| Crystal | Space group | System | Method | Remark | Result | lab value |
|---|---|---|---|---|---|---|
| ilmenite-type sodium metaniobate | - | - | r²SCAN shifted to the HSE06 gap | - | index of refraction at 589 nm for light polarized perpendicular to the c-axis 2.08; index of refraction along c at a wavelength of 589 nm 1.86 | - |
| NiPbF<sub>6</sub> | R-3, no. 148 | - | PBEsol+SOC | - | highest spin magnetic moment among all atomic sites 1.642 μ_B; maximum on-site orbital magnetic moment (absolute value) 0.161 μ_B | - |
| Nb<sub>21</sub>S<sub>8</sub> | I4/m, no. 87 | - | r2SCAN | - | vibrational free energy at 50 K 39 meV/atom; vibrational free energy at 100 K 37 meV/atom; vibrational free energy at 200 K 22 meV/atom; vibrational free energy at 298 K -2 meV/atom; vibrational free energy at 600 K -119 meV/atom; vibrational free energy at 1000 K -332 meV/atom | - |
| CdSc2Se4 | Fd-3m | - | r²SCAN+rVV10 | - | electron band mass 0.26 mₑ | - |
| SrMg<sub>6</sub>Ga<sub>2</sub> | P4/mmm, no. 123 | - | r2SCAN | - | ratio of absorption cross-section to particle volume for a small sphere suspended in water at wavelengths of 400 to 700 nm 12 μm²/μm³; ratio of absorption cross-section to particle volume for a small sphere suspended in water at wavelengths of 700 to 1350 nm 3.5 μm²/μm³ | - |
| NpAm<sub>6</sub>O<sub>12</sub> | R-3, no. 148 | - | r²SCAN shifted to the HSE06 gap | - | calculated optical absorption onset relative to E<sub>g</sub> 0.05 eV; absorption threshold for vertical transitions at α = 10 μm⁻¹ 1.42 eV; direct optical absorption coefficient α at λ = 589 nm 35 per μm; theoretical maximum power conversion efficiency of a 0.5 μm thick solar cell from direct absorption 31.9 % | - |
| YRhO<sub>3</sub> | Pnma, no. 62 | - | r2SCAN | - | stiffness matrix element C<sub>44</sub> 43.5 GPa; stiffness matrix element C<sub>55</sub> 130 GPa; stiffness matrix element C<sub>66</sub> 84.6 GPa | - |
| Mg<sub>2</sub>NiCu<sub>5</sub> | P4/mmm, no. 123 | - | r2SCAN | - | bare plasma frequency ω<sub>pl</sub> 6.81 eV; square root of the mean-square Fermi velocity 7.97 ×10⁵ m/s; λ × ρ<sub>0</sub> 8.72 ×10⁻¹⁶ Ω m²; lowest plasma frequency ω<sub>p</sub> 6.80 eV; largest principal value of ω<sub>p</sub> 6.85 eV; ρ<sub>0λ</sub> along the best axis 8.46 ×10⁻¹⁶ Ω m² | - |
| α-magnesium pyrovanadate | - | Mo substitutional on vanadium (Mo<sub>V</sub>), Wyckoff position 4e at (0.36, 0.74, 0.03) | HSE06 | further charges may be stable | (+1/0) CTL above the VBM 3.77 eV; (+1/0) CTL below the CBM 1.02 eV | - |
| CaCd<sub>2</sub>In | Fm-3m, no. 225 | - | PBEsol | - | lowest zone-centre optic mode frequency (negative when imaginary) 89.45 1/cm | - |
| Pb<sub>2</sub>Sb<sub>2</sub>S<sub>5</sub> | Pnma, no. 62 | - | HSE06 | - | calculated min. direct gap 1.62 eV; calculated band gap with SOC 1.41 eV; calculated minimum direct band gap with spin-orbit coupling 1.49 eV | - |
| TlCrPuO<sub>6</sub> | P-31c, no. 163 | - | r2SCAN | - | energy above hull (E<sub>hull</sub>) 176 meV/atom; cohesion energy 4.90 eV per atom; density 8.65 g/cm³; ΔE<sub>f</sub> with SOC -2.043 eV per atom | - |
| NiAs-type AlP | P63/mmc | - | GFN1-xTB (tight binding) | without LO-TO splitting | highest Γ-point phonon frequency 270 1/cm | - |
| LuIr<sub>3</sub>B<sub>2</sub> | P6/mmm, no. 191 | - | r2SCAN | - | density of states at the Fermi level with spin-orbit coupling 0.30 per eV per atom; spin-orbit-corrected cohesive energy E<sub>coh</sub> 6.67 eV per atom | - |
| Sc<sub>2</sub>Mg<sub>2</sub>Ag<sub>2</sub>AuZn | P-4m2, no. 115 | - | r2SCAN | - | electronic DOS at the Fermi energy 0.55 per eV per atom | - |
| lithium titanium oxyphosphate | Pnma, no. 62 | - | r2SCAN | - | high-frequency dielectric constant ε<sub>∞</sub> 3.56; ε<sub>0</sub> − ε<sub>∞</sub> 7.92; refr. index 1.89; Δn 0.156; R (below E<sub>g</sub>) 0.095; optical polarizability 9.38 Å³ per formula unit | - |
| (NH₄)₂SrFe(CN)₆·2H₂O | C2/c | 57Fe Mössbauer spectrum | r²SCAN+rVV10 | - | Fe Mössbauer isomer shift with respect to α-iron -0.20 mm/s; quadrupole splitting ΔE<sub>Q</sub> of Fe -0.10 mm/s; EFG V<sub>zz</sub> (Fe) -0.55 ×10²¹ V/m²; Fe-site field-gradient asymmetry parameter 0.70 | - |
| rhombohedral MnTiO<sub>3</sub> (01-12) on top of orthorhombic InGaN<sub>2</sub> (010) [wurtzite (10-10)] | - | - | r²SCAN+rVV10 | - | interfacial work of separation 1.50 J/m²; shortest film–substrate distance 2.08 angstrom; dipole-induced potential shift at the interface 0.12 eV | - |
| C15 TaBe<sub>2</sub> | - | - | r2SCAN | - | occupation n_5d per Ta atom 3.8; occupied Ta 5d band centre relative to E<sub>F</sub> -1.70 eV | - |
| La<sub>2</sub>CuN<sub>3</sub> | Immm, no. 71 | (100) in-plane biaxial strain of +1.2% | r2SCAN | - | longest Cu–neighbour distance in the first coordination sphere 1.996 angstrom; out-of-plane strain normal to (100) -0.938 % | - |
| Sc<sub>3</sub>Pd<sub>4</sub>Al | I4/mmm, no. 139 | - | r2SCAN | - | Sc 3d partial density of states at the Fermi level per eV per Sc atom 0.62; Pd 4d partial density of states at the Fermi level per eV per Pd atom 0.19; Al 3p partial density of states at the Fermi level per eV per Al atom 0.51 | - |
| C<sub>16</sub>H<sub>16</sub>N<sub>2</sub>S<sub>2</sub> | P-1, no. 2 | - | HSE06 | - | calculated E<sub>g</sub> 3.68 eV | - |
| YTi2Ge4 | Immm | on the lattice of YSc2Ge4 | r2SCAN | - | DOS within ~0.2 eV of E<sub>F</sub> 0.615 states/eV per atom | - |
| C | Fd-3m | interstitial Fe | r²SCAN with HSE06 band edges | - | (+2/+1) CTL above the VBM 0.26 eV; (+2/+1) CTL below the CBM 5.04 eV; (+1/0) CTL above the VBM 1.70 eV; (+1/0) CTL below the CBM 3.61 eV; (0/−1) CTL above the VBM 3.52 eV; (0/−1) CTL below the CBM 1.78 eV | - |
| monoclinic Cu<sub>2</sub>SiS<sub>3</sub> | Cc, no. 9 | - | r²SCAN+SOC | The undoped crystal's own electrons and holes change the coefficient by 10 μV/K or more up to 10¹⁹ per cm³ at 900 K, and the second set's often at heavier doping and lower temperature too. Those values hang on the gap, and on giving electrons and holes the same relaxation time. r2SCAN usually makes a gap too narrow. HSE06 gives these bands a gap of 1.75 eV | Seebeck coefficient at zero doping and 600 K with 1/τ(E) ∝ DOS(E) -100 μV K⁻¹; Seebeck coefficient at zero doping and 900 K with 1/τ(E) ∝ DOS(E) -216 μV K⁻¹ | - |
| HgMnTc2O8 | P-3m1 | - | r²SCAN+U+rVV10 shifted to the HSE06 gap | - | calculated optical absorption onset relative to E<sub>g</sub> 0.06 eV; absorption threshold for vertical transitions at α = 10 μm⁻¹ 2.07 eV; direct optical absorption coefficient α at λ = 589 nm 13 per μm; theoretical maximum power conversion efficiency of a 0.5 μm thick solar cell from direct absorption 21.3 % | - |
| paralstonite barium calcium carbonate | - | mobile holes (h⁺) | r²SCAN+SOC | - | Seebeck coefficient S at T = 300 K and doping concentration 1e+18 cm⁻³ 696 μV K⁻¹; Seebeck coefficient S at T = 300 K and doping concentration 1e+19 cm⁻³ 498 μV K⁻¹; Seebeck coefficient S at T = 300 K and doping concentration 1e+20 cm⁻³ 302 μV K⁻¹; Seebeck coefficient S at T = 300 K and doping concentration 1e+21 cm⁻³ 123 μV K⁻¹ | - |
| Au<sub>2</sub>BrI | P4<sub>2</sub>cm, no. 101 | isolated sheet, 1-layer slab | TASK | - | calculated direct band gap 2.828 eV | - |
| HfPd2Zn | Pmmn | - | r2SCAN | - | Pd NQCC (absolute value) 37.6 MHz; position of the highest-frequency peak in the palladium NQR spectrum 10.2 MHz; EFG V<sub>zz</sub> (Zn) 2.02 ×10²¹ V/m²; Zn-site field-gradient asymmetry parameter 0.22; Zn NQCC (absolute value) 5.97 MHz; position of the highest-frequency peak in the zinc NQR spectrum 1.77 MHz | - |
| Mg<sub>5</sub>Rh<sub>4</sub>Au(101) slab | P4/mmm, no. 123 | MgRh-terminated, with MgRh and MgAu beneath | r2SCAN | - | outward shift δz of outer Mg atoms with respect to mid-slab 0.00 angstrom; outward shift δz of outer Rh atoms with respect to mid-slab -0.32 angstrom | - |
| Cr<sub>4</sub>SnS<sub>8</sub> | F-43m, no. 216 | 300 K | r2SCAN | - | phonon frequency at 50% of cumulative κ<sub>lat</sub> (grain size 100 nm) 71 1/cm; phonon frequency at 90% of cumulative κ<sub>lat</sub> (grain size 100 nm) 154 1/cm | - |
| Ba<sub>3</sub>Ti<sub>3</sub>O<sub>6</sub>(BO<sub>3</sub>)<sub>2</sub> | P31m, no. 157 | spin polarisation off | r²SCAN+rVV10 | - | volume 12.7 Å3/atom | Ba3Ti3O6(BO3)2 (P-62m): volume = 13.03 Å³/atom (diffraction) |